Experimental results

formula & method & unit cell volume \\
\hline
K2UO4 (K2NiF4 type, I4/mmm, 14 atoms per cell) & experiment & 246.6 Å³, or 17.61 Å³ per atom \\
Sr (Fm-3m, 4 atoms per cell, diffraction) & experiment & 225.3 Å³, or 56.32 Å³ per atom \\
ScN (Fm-3m, Z = 4, diffraction) & experiment & 91.12 Å³, or 11.39 Å³ per atom \\
C7H10O4 (C2, 84 atoms per cell, 298 K, diffraction) & experiment & 754.4 Å³, or 8.98 Å³ per atom \\
MgCo6Ge6 (P6/mmm, Z = 1, diffraction) & experiment & 172.5 Å³, or 13.27 Å³ per atom \\
YCrB4 (Pbam, Z = 4, diffraction) & experiment & 236.9 Å³, or 9.87 Å³ per atom \\
SrYbSi4N7 (hexagonal BaYbSi4N7 type, P63mc, 26 atoms per cell, single crystal, single-crystal XRD) & experiment & 302.8 Å³, or 11.64 Å³ per atom \\
H7C6SN (P-1, Z = 4, 293 K, diffraction) & experiment & 633.7 Å³, or 10.56 Å³ per atom \\
CuSnF6 (R-3, hexagonal axes, Z = 3, diffraction) & experiment & 315 Å³, or 13.12 Å³ per atom \\
AlH14C5NCl2 (P212121, 92 atoms per cell, 150 K, diffraction) & experiment & 977.8 Å³, or 10.63 Å³ per atom \\
BaTiO3 (cubic perovskite, Pm-3m, Z = 1, above 120 C) & experiment & 64.87 Å³, or 12.97 Å³ per atom \\
TaB2 (C32, P6/mmm, Z = 1, 66.3 at% B) & experiment & 26.79 Å³, or 8.93 Å³ per atom \\
LuVO4 (ZrSiO4 type, I41/amd, 24 atoms per cell) & experiment & 304.3 Å³, or 12.68 Å³ per atom \\
C9H9NO4 (P-1, 46 atoms per cell, 294 K, diffraction) & experiment & 452 Å³, or 9.83 Å³ per atom \\
VSb2 (CuAl2 type (C16), I4/mcm, Z = 4) & experiment & 240.4 Å³, or 20.03 Å³ per atom \\
Ba3FeS5 (Pnma, Z = 4, diffraction) & experiment & 1006 Å³, or 27.94 Å³ per atom \\
NaZn13 (Fm-3c, 112 atoms per cell, X-ray powder diffraction) & experiment & 1853 Å³, or 16.55 Å³ per atom \\
LaMg3 (cubic, Fm-3m, 16 atoms per cell) & experiment & 421 Å³, or 26.31 Å³ per atom \\
KRuO4 (scheelite, I41/a, Z = 4) & experiment & 408.8 Å³, or 17.03 Å³ per atom \\
Sr4As3 (Pbam, Z = 8, diffraction) & experiment & 1706 Å³, or 30.46 Å³ per atom \\
Nb(FeGe)6 (P6/mmm, Z = 1, powder, neutron diffraction) & experiment & 174.2 Å³, or 13.40 Å³ per atom \\
Er5Pd2In4 (Pbam, Z = 2, 295 K, powder XRD) & experiment & 514.4 Å³, or 23.38 Å³ per atom \\
LuMg (CsCl type, Pm-3m, Z = 1, 298 K) & experiment & 51.77 Å³, or 25.89 Å³ per atom \\
GeSe (Pnma, Z = 4, diffraction) & experiment & 183.3 Å³, or 22.91 Å³ per atom \\